Calculated properties

| Crystal | Symmetry | Case | experimental value | Functional | Remark | Result |
|---|---|---|---|---|---|---|
| Zn3Cd2In2S8 | F222 | -3.6% biaxial strain in the (001) plane, other dimensions held | - | HSE06 | - | lowest optical-branch frequency at the BZ center (negative for an imaginary mode) 37.15 cm⁻¹ |
| Zr₄CoN₂ | Cmcm | - | - | r²SCAN | - | zirconium 4d occupation number per atom 2.8; occupied Zr 4d band center relative to the Fermi level -2.52 eV; cobalt 3d occupation number per atom 7.8; occupied Co 3d band center relative to the Fermi level -2.15 eV; nitrogen 2p occupation number per atom 4.1; occupied N 2p band center relative to the Fermi level -4.80 eV |
| YSc5Zn6 | Immm | - | - | r²SCAN | - | calculated VBM–CBM gap 0.00 eV |
| Sr8MgAg2 | C2/m | - | - | r²SCAN | - | average Sr Bader charge 0.91 e; average Mg Bader charge -2.39 e; average Ag Bader charge -2.44 e |
| ScHfWO₆ | P4₂nm | - | - | r²SCAN+U | - | absolute local spin moment on W including SOC 0.44 μB |
| Rb₄SiO₄ | P-1 | - | - | r²SCAN shifted to the HSE06 gap | - | static refractive index n(0) 1.62; electronic dielectric constant 2.63; 589 nm refractive index 1.64; double refraction at long wavelengths 0.008; refractive-index anisotropy at 589 nm 0.008; Abbe coefficient 47 |
| KCu₃Te₂ | C2/m | hole-type charge carriers | - | r²SCAN + SOC | The undoped crystal's own electrons and holes change the coefficient by 10 μV/K or more up to 10¹⁸ per cm³ at 900 K, and the second set's often at heavier doping and lower temperature too. Those values hang on the gap, and on giving electrons and holes the same relaxation time. r2SCAN usually makes a gap too narrow. HSE06 gives these bands a gap of 1.28 eV | largest ratio of power factor to scattering time at 300 K 11 ×10¹⁰ W/(m K² s); largest ratio of power factor to scattering time at 600 K 22 ×10¹⁰ W/(m K² s) |
| amorphous Ge43Si17Se40 | - | - | - | r²SCAN+rVV10 | a learned potential made the glass | phonon heat capacity Cv(100 K) in the harmonic approximation 0.224 J g⁻¹ K⁻¹; phonon heat capacity Cv(150 K) in the harmonic approximation 0.279 J g⁻¹ K⁻¹; phonon heat capacity Cv(200 K) in the harmonic approximation 0.310 J g⁻¹ K⁻¹; phonon heat capacity Cv(250 K) in the harmonic approximation 0.328 J g⁻¹ K⁻¹; phonon heat capacity Cv(300 K) in the harmonic approximation 0.339 J g⁻¹ K⁻¹; phonon heat capacity Cv(400 K) in the harmonic approximation 0.351 J g⁻¹ K⁻¹ |
| YRuSn₂ | Cmcm | - | - | PBEsol+DMFT | - | highest long-lived on-site d-electron moment in the paramagnetic (PM) phase 0.037 μB; largest instantaneous d-shell moment m_inst 1.435 μB; QP mass enhancement 1.080 |
| Cr₅Mn₄FeH₁₀ | P4/m | double counting: fixed, bands: r2scan, kelvin: 600 | - | r²SCAN+DMFT at 600 K with a fixed double counting | - | minimum of the magnetic-ion character at the VBM and at the CBM (DMFT, 0 if gapless or if the gap is set by a wide band) 0.00 % |
| BiMnSbO6 | P-31c | at 300 K | - | r²SCAN+U | - | lattice contribution to the thermal conductivity 5.7 W/(m K); kL (no isotope scattering) 5.7 W/(m K); κL at 100 nm grain size 4.3 W/(m K); lattice heat diffusivity 2.3 mm²/s; ρc_v 2.46 MJ/(m³ K); specific-heat-weighted anharmonic phonon linewidth in percent of frequency 1.1 |
| BaSr3O4 | Pm-3m | -1% biaxial strain in the (001) plane | - | HSE06 | - | V/N 18.0 A^3/atom |
| Y4IrIn | F-43m | (111) surface, ending in 3 Y over IrIn3 | - | r²SCAN | - | WF 3.44 eV |
| V₁₂RhGe₃ | Pmmm | - | - | r²SCAN | - | V/N 13.3 A^3/atom |
| CuAu-ordered GaAlAs2 | P-4m2 | temperature: 300 | Al0.5Ga0.5As (alloy, F-43m): thermal conductivity = 11 W/(m K) (alloy) | Boltzmann equation in the hybrid HSE06 | - | HSE06-BTE ⟨κl⟩ at 300 K 43.04 W/(m K); κL along the lowest-κ direction at 300 K (HSE06, BTE) 39.26 W/(m K); ratio of largest to smallest principal lattice thermal conductivity at 300 K from the phonon Boltzmann equation at the HSE06 level 1.14; phonon ⟨Γ/ω⟩ at 300 K (HSE06, BTE) 0.33 %; coherence fraction κC/κL at 300 K (HSE06, BTE) 0.07 % |
| Na₄Li₅(BO₃)₃ | C2/c | - | - | r²SCAN | - | elastic tensor component C11 109 GPa; elastic tensor component C12 47.1 GPa; elastic tensor component C13 46.5 GPa; elastic tensor component C22 134 GPa; elastic tensor component C23 39.1 GPa; elastic tensor component C33 129 GPa |
| double perovskite Sr₂InOsO₆ | - | - | - | r²SCAN | - | principal EFG component Vzz at the Sr site -4.46 ×10²¹ V/m²; electric field gradient asymmetry η at the strontium nucleus 0.62; Sr NQCC (absolute value) 32.9 MHz; frequency of the uppermost Sr NQR line 5.32 MHz; principal EFG component Vzz at the In site 0.83 ×10²¹ V/m²; electric field gradient asymmetry η at the indium nucleus 0.57 |
| Al₂SbAs | I-42d | - | - | r²SCAN and r²SCAN+rVV10 | - | total (electronic + ionic) dielectric constant 11.0 |
| CaIrInGa | C2/m | - | - | r²SCAN | - | density of states at the Fermi level 0.48 per eV per atom |
| Mg₄TaRh₅ | P4/mmm | - | - | r²SCAN | - | principal EFG component Vzz at the Ta site 8.34 ×10²¹ V/m²; electric field gradient asymmetry η at the tantalum nucleus 0.00; Ta NQCC (absolute value) 639 MHz; frequency of the uppermost Ta NQR line 137 MHz |
| TaPt₂ | Immm | - | TaPt2 (Cmcm): volume = 15.90 Å³/atom (diffraction) | HSEsol | - | V/N 15.4 A^3/atom |
| Ta₃Ru₅B₂ | P4/mbm | - | - | r²SCAN + SOC | The undoped crystal's own electrons and holes change the coefficient by 10 μV/K or more up to 10²¹ per cm³ at 300 K, up to 10²¹ at 600 K and up to 10²¹ at 900 K, and the second set's often at heavier doping and lower temperature too. Those values, of which some even have their sign reversed, hang on the overlap, and on giving electrons and holes the same relaxation time. r2SCAN can close a real gap. HSE06 gives these bands no gap | 300 K intrinsic carrier concentration 5.2e+21 cm^-3; 600 K intrinsic carrier concentration 5.2e+21 cm^-3; 900 K intrinsic carrier concentration 5.3e+21 cm^-3 |
| TiFeIrAl | F-43m | Si on Al's site | - | HSE06 | - | (+/0) level relative to the valence band maximum 0.76 eV; (+/0) level's depth below the conduction band minimum 0.86 eV |
| CuV₂O₆ | P-1 | - | ordered moment = 0.7 μB (triclinic, for Cu, 0 K, powder neutron diffraction with NMR extrapolation) | r²SCAN | the magnetic order is undecided | maximum local magnetic moment 0.65 μB; magnetisation μ0M 0.11 T; min(E_non-FM) − EFM 0.0 meV per magnetic atom |
| La₂TaNbO₈ | C2 | ε_biax = +0.8% in the (100) plane | - | r²SCAN | - | V/N 14.0 A^3/atom |
| CaLa2Zn | P4/mmm | - | - | r²SCAN+SOC | - | density of states N(E) averaged over approximately EF ± 0.4 eV 1.134 states/eV per atom |
| Ba4SrInGa5 | P-6m2 | - | - | r²SCAN | metallic, and in good metals electrons carry most of the heat | Pugh's ratio B/G 1.36; vl 3.17 km s⁻¹; vt 1.93 km s⁻¹; average sound velocity 2.14 km s⁻¹; Debye temp. 202 K; glass limit of κ_lat 0.39 W/(m K) |
| lapieite (CuNiSbS3) | - | substitutional Eu impurity at the Sb site, growth conditions giving the lowest defect formation energy | - | r²SCAN with HSE06 band edges | - | formation energy with the Fermi level at midgap 1.00 eV |
| Mn2ZnAs2 | P-3m1 | - | a = 4.099, c = 6.572 Å (diffraction) | GGA-PBEsol | - | length of lattice vector a 3.792 angstrom; cell parameter along the c axis 6.704 angstrom |
| LaZn2Ge2 | P4/nmm | - | - | r²SCAN | - | lanthanum 5d occupation number per atom 2.2; occupied La 5d band center relative to the Fermi level -3.44 eV; lanthanum 4f occupation number per atom 0.2; occupied La 4f band center relative to the Fermi level -1.75 eV; zinc 3d occupation number per atom 9.9; occupied Zn 3d band center relative to the Fermi level -8.21 eV |
| NaTlReCl6 | P-31c | - | - | r²SCAN+rVV10 | - | principal EFG component Vzz at the Re site -0.49 ×10²¹ V/m²; electric field gradient asymmetry η at the rhenium nucleus 0.29; Re NQCC (absolute value) 22.8 MHz; frequency of the uppermost Re NQR line 6.74 MHz; principal EFG component Vzz at the Cl site 15.2 ×10²¹ V/m²; electric field gradient asymmetry η at the chlorine nucleus 0.18 |
| UCr₆P₄ | Pmmn | - | - | r²SCAN | - | volumetric mass density 7.22 g/cm3 |